According to r²SCAN, Zr4VSe8 (space group C2/m) has a theoretical band gap of 0.0 eV. According to r²SCAN+rVV10, Ba5VN5 (space group C2/m) has a log moment slope with log volume of 1.79 and a hydrostatic bulk modulus of 29.0 GPa. According to r²SCAN, GaSn (space group Cmcm) has a nearest neighbours (Ga–Ga) of 2.77 Å and a nearest neighbours (Ga–Sn) of 2.93 Å. At the r²SCAN+D3(BJ)+SOC level, the (010) surface of AuCu5 (space group Cmmm) (11.0 Å film) (remark: doubtful) shows a density of states within about 0.2 eV of the Fermi level of 0.278 states/eV per atom. According to HSE06, BaGaWO5 (space group C2/c) has a sizes of the largest moments within atomic spheres (W) of 0.43 μB. According to r²SCAN+rVV10, LiCdCl3 (space group Pnma) has a density of 3.27 g/cm³, an energy above competing phases of 91 meV/atom and a cohesive energy of 2.99 eV/atom. According to r²SCAN+SOC, n-type conduction in barium metatantalate (space group Pbam) has a highest power factor over relaxation time (300 K) of 9.7 ×10¹⁰ W/(m K² s), a highest power factor over relaxation time (600 K) of 28 ×10¹⁰ W/(m K² s) and a highest power factor over relaxation time (900 K) of 45 ×10¹⁰ W/(m K² s). According to r²SCAN, La2InGe2 (space group P4/mbm) has a rms displacement along one axis at 0 K (La) of 0.037 Å, a rms displacement along one axis at 0 K (In) of 0.046 Å and a rms displacement along one axis at 0 K (Ge) of 0.045 Å. At the r²SCAN+rVV10 level, boron nitride (space group P6_3/mmc) shows a field gradient Vzz (B) of 2.92 ×10²¹ V/m², a field gradient's asymmetry (B) of 0.00, a quadrupole coupling size (B) of 2.86 MHz, a highest NQR line (B) of 1.43 MHz, a field gradient Vzz (N) of -0.193 ×10²¹ V/m² and a field gradient's asymmetry (N) of 0.00. Experiment gives it a quadrupole coupling of 2.922 MHz (for B, for ¹¹B, at room temperature, by nuclear quadrupole resonance, on a flake about 30 nm thick). According to r²SCAN, Bi3O5 (space group P-1) has a bulk over shear modulus of 2.67, a longitudinal sound speed of 3.45 km/s, a transverse sound speed of 1.72 km/s, a mean sound speed of 1.93 km/s, a Debye temperature of 225 K and a minimum lattice thermal conductivity of 0.59 W/(m K). At the MACE-MPA-0 (machine-learned potential) level, a neutral O interstitial in MgCdIn4O8 (space group C2/m) (28-atom cell, from the pure elements) shows a formation energy of 1.2 eV. At the r²SCAN level, ScIrGaAl4 (space group P4/mmm) shows a states at the Fermi level of 0.25 per eV per atom. At the r²SCAN+rVV10 level, C12H10CuN6O3 (space group P-1) shows an electron density of states mass of 19 m_e, an effective density of conduction states at 300 K of 2.1e+21 per cm³, a distance to the next conduction band of its spin of 0.02 eV, a hole mass of 21 m_e, a hole density of states mass of 14 m_e and an effective density of valence states at 300 K of 1.3e+21 per cm³. At the r²SCAN+rVV10 level, La3BiN (space group P6_3/mmc) shows a shear modulus of 28.5 GPa, a Young's modulus of 73.6 GPa, a Poisson ratio of 0.29, a density of 8.02 g/cm³, a hydrostatic bulk modulus of 58.9 GPa and a universal anisotropy index of 0.28. According to r²SCAN with HSE06 band edges, a titanium-site vacancy in Ti2SnO6 (space group P-31m) (remark: further charges may be stable) has a transition level above valence band (-2/-4) of 1.64 eV and a transition level below conduction band (-2/-4) of 1.84 eV. At the DD-r²SCANH level, zinc blende boron phosphide (space group F-43m) shows a theoretical band gap of 2.0 eV. Experimentally, it has a band gap of 2.0 eV (zinc blende). At the PET-OMAD-S (machine-learned potential) level, GaAl2BAs4 (space group P3m1) shows a lowest optical phonon at the zone centre (negative if imaginary) of 48.49 cm⁻¹. At the r²SCAN level, Ag8Sb (space group I4/mmm) shows a theoretical band gap with spin-orbit coupling of 0.00 eV. At the HSE06 level, MoSn3S7Te (space group P3m1) (remark: doubtful: it includes the strain energy of another functional's geometry) shows a formation energy of -0.3 eV per atom. According to r²SCAN+rVV10 with dielectric-dependent hybrid r²SCAN band edges, I-42d ZnSnSb2(110) on F-43m CdSe(110) (remark: not checked against measurements) has a valence offset (film less substrate) of 1.63 eV and a conduction offset (film less substrate) of 0.20 eV. According to TASK, AgZn2GaS4 (space group Pmn2_1) has a theoretical excess of the least direct gap over the band gap in TASK of 0.00 eV. According to r²SCAN+rVV10, K4Pa3PuTe8 (space group R-3m) has a states at the Fermi level per eV per atom of its element (Pa 6d) of 0.59, a states at the Fermi level per eV per atom of its element (Pa 5f) of 0.80, a states at the Fermi level per eV per atom of its element (Pu 6d) of 0.19, a states at the Fermi level per eV per atom of its element (Pu 5f) of 2.94, a states at the Fermi level per eV per atom of its element (Te 5s) of 0.006 and a states at the Fermi level per eV per atom of its element (Te 5p) of 0.050. At the r²SCAN level, ScAlPAs (space group I4_1md) shows a volume of 19 Å³ per atom. At the r²SCAN+rVV10 level, Ca2Sb3 (space group Pnna) shows a volume of 29 Å³ per atom.